Pd3PtTe8 (C2/m, #12)
functional: r²SCAN+rVV10
ΔHf: -0.37 eV/atom

Cs2ScGaS4 (Fddd, #70)
functional: r²SCAN+rVV10
ΔHf: -1.56 eV/atom

NbMn2 (P63/mmc)
functional: PBEsol
ΔHf: -0.14 eV/atom
measured: formation enthalpy = -45.2 kJ/mol (at 298 K, by drop calorimetry)

YbFe2O4 (R-3m)
functional: vdW-DF2
ΔHf: -2.16 eV/atom

Y6CoIn2 (Fm-3m, #225)
functional: r2SCAN
ΔHf: -0.29 eV/atom

Ba2Ag2Al3 (C2/m)
functional: r2SCAN
ΔHf: -0.24 eV/atom

Ni2Pt2GeSi (P4mm, #99)
functional: r2SCAN
ΔHf: -0.51 eV/atom

MgCdSe2 (P-4m2, #115)
functional: r²SCAN+rVV10
ΔHf: -1.09 eV/atom

NiCu3Ag2 (P-3m1, #164)
functional: PBEsol
ΔHf: 0.14 eV/atom

MgCdSb2 (P212121, #19)
functional: r2SCAN
ΔHf: -0.24 eV/atom

CsInCl3 (I4/m)
functional: rVV10
ΔHf: -1.67 eV/atom

B2 YRh
functional: PBEsol
ΔHf: -0.81 eV/atom
measured: formation enthalpy = -152 kJ/mol